- CaAg2F8 (I422), holes: HSE06 with spin–orbit coupling Seebeck coefficient at 900 K and a carrier concentration of 1e+18 cm⁻³ 829 uV/K, Seebeck coefficient at 900 K and a carrier concentration of 1e+19 cm⁻³ 630 uV/K, Seebeck coefficient at 900 K and a carrier concentration of 1e+20 cm⁻³ 433 uV/K, Seebeck coefficient at 900 K and a carrier concentration of 1e+21 cm⁻³ 240 uV/K
- HfLiRhSn (F4̄3m): GGA-PBEsol average electron effective mass 2.56 m0
- AsMgPSn (I2₁2₁2₁), Vac(P): r2SCAN+rVV10 with HSE06 band edges zero-phonon line for hole capture in charge state -1 0.88 eV, dFC (hole capture, initial charge state -1) 0.24 eV, mean phonon energy Eph for capture of a hole by the -1 charge state 17 meV, lower bound on the electron–phonon coupling strength (Huang–Rhys S) for hole capture at defect charge -1 14.1, classical nonradiative hole-trapping barrier (defect charge -1 before capture) 0.43 eV, luminescence peak if a centre of charge -1 captures a hole radiatively 0.64 eV
- Nb2PtAu (Cmmm): r2SCAN meta-GGA Bader partial charge averaged over Nb sites 1.05 e, Bader partial charge averaged over Pt sites -1.13 e, Bader partial charge averaged over Au sites -0.97 e
- monoclinic ZrO2 (P21/c), Pt on Zr's site, in the growth that favours it most: r2SCAN with HSE06 band edges E_f(q = 0, EF = E_VBM) 1.59 eV, E_f(q = -1, EF = E_VBM) 4.97 eV, E_f(q = -2, EF = E_VBM) 7.46 eV, E_f(q = -3, EF = E_VBM) 12.38 eV, E_f(q = -4, EF = E_VBM) 16.36 eV
- RbHg2F (Cmcm): r2SCAN+rVV10 electron m* (∥ a) 0.24 m0, electron effective mass along [001] 0.31 m0, effective mass of electrons along the crystallographic b axis 5.8 m0
- spinel cadmium indium oxide (Fd3̄m): the RPA on formation and cohesion (on r2SCAN's orbitals) (remark: from fcc In) E_f (RPA) -1.71 eV per atom
- As₂O₉V₃ (P4bm), at 600 K: r2SCAN+U+rVV10 median mean free path Λ of thermal energy carriers 29 nm, median phonon group velocity (heat-carrying modes) 3.5 km/s, median lifetime of heat-carrying phonons 6.4 ps
- CsHSeSiTe (Cm): r2SCAN+rVV10 E above hull 44 meV/atom, E_coh 3.25 eV per atom, mass per unit volume 4.02 g/cm3, formation enthalpy with spin-orbit coupling -0.624 eV per atom
- Pu2CuSi2 (C2/m): r2SCAN meta-GGA Fermi-level density of states 0.69 per eV per atom
- (101̄1)-oriented BNdPt₂ surface (P6₂22), top layer a half layer of Nd, then NdPt: r2SCAN meta-GGA outward relaxation of surface Nd atoms relative to the slab center -0.17 Å
- Zr3PtAl3 (Cmcm): r2SCAN meta-GGA optical reflectivity R at 450 nm 45 %, optical reflectivity R at 550 nm 50 %, optical reflectivity R at 633 nm 51 %, optical reflectivity R at 650 nm 52 %
- Ba₄NTe (C2/c): r2SCAN+rVV10 Bader partial charge averaged over Ba sites 0.84 e, Bader partial charge averaged over N sites -1.84 e, Bader partial charge averaged over Te sites -1.51 e
- LuGG (Ia3̄d): r2SCAN meta-GGA mass per unit volume 7.85 g/cm3, energy above the convex hull of competing phases -24 meV/atom, E_coh 5.85 eV per atom
- (001)-oriented rubidium zinc bromide surface (P2₁/c), top layer Br, then Rb: r2SCAN+rVV10 outward relaxation of surface Br atoms relative to the slab center -0.02 Å
- SrLaSeS (R3m): r2SCAN+rVV10 Fermi-level density of states 0.43 per eV per atom
- PdS₄Se₂Ta₂ (C2/m): r2SCAN+rVV10 (remark: may be too low, without LO-TO splitting) phonon cutoff frequency 377 cm-1
- CoMn₅Ti₆ (Immm): r2SCAN meta-GGA elastic constant C11 191 GPa, elastic constant C12 41.4 GPa, elastic constant C13 75.0 GPa, elastic constant C22 184 GPa, elastic constant C23 41.1 GPa, elastic constant C33 164 GPa
- GeHfRu₂ (Fm3̄m): r2SCAN meta-GGA shortest Ru–Ge distance 2.69 Å, shortest Ru–Hf distance 2.69 Å
- CuInNb₂ (P4/mmm): r2SCAN meta-GGA free-carrier plasma energy without interband screening 5.40 eV, lowest principal unscreened plasma frequency 3.63 eV, lowest plasmon energy ħω_pl 15.30 eV, absorptance averaged over the solar spectrum in the opaque limit 40 %, luminous transmittance T_lum for a 10 nm thin film 24 %, hyperbolic bandwidth 0.00 eV
- Au2O2(SO4) (Pc): r2SCAN meta-GGA cell volume per atom 13 Å³/atom
- AgZn3Al3 (P63/m): r2SCAN meta-GGA smallest zinc–zinc separation d_min 2.72 Å, shortest Ag–Al distance 2.74 Å
- Ba2SrMgO (P4/mmm): SevenNet-0 (machine-learned potential) cell volume per atom 34 Å³/atom
- BaPt2In (R-3m): r2SCAN meta-GGA number of electrons in occupied 5p states per In atom 2.3, normalized first moment of the occupied In 5p projected density of states about EF -3.16 eV
- Rb8ZrMo6O24 (C2/m), (11-1) surface, ending in half a plane of O over O: r2SCAN meta-GGA outward relaxation of surface O atoms relative to the slab center -0.08 Å
- AlBNbTi₂ (P4/mmm): GGA-PBEsol lowest optical phonon frequency at Γ (imaginary shown as negative) 164.9 cm-1
- CuHfPtRh (Pmmm): r2SCAN meta-GGA principal EFG component Vzz at the Rh site -9.82 ×10²¹ V/m², electric field gradient asymmetry η at the rhodium nucleus 0.69
- Co₂HfSi₂ (I4/mmm), +1% biaxial strain in the (110) plane: HISS computed Eg 0.0 eV
- Fe₃(SO₄)₄·14H₂O (P1̄): r2SCAN+U+rVV10 Weiss constant θ 2.9 K
- Bi2 I1 Nd1 O4 (P4/mmm), substitutional cobalt on the neodymium site, under the most favorable growth conditions for the defect: r2SCAN with HSE06 band edges (remark: further charges may be stable) defect formation enthalpy with the Fermi energy at midgap 2.53 eV
- D019 GeMn₃: r2SCAN+D4 spin magnetic moment μS on the manganese atom 3.62 μB [measured: ordered moment 2.2 μB (hexagonal, breathing kagome, for Mn, 10 K, polarized neutron diffraction)]
- Se₂SnTi (P6₃/mmc): r2SCAN meta-GGA principal EFG component Vzz at the Se site 5.93 ×10²¹ V/m², electric field gradient asymmetry η at the selenium nucleus 0.00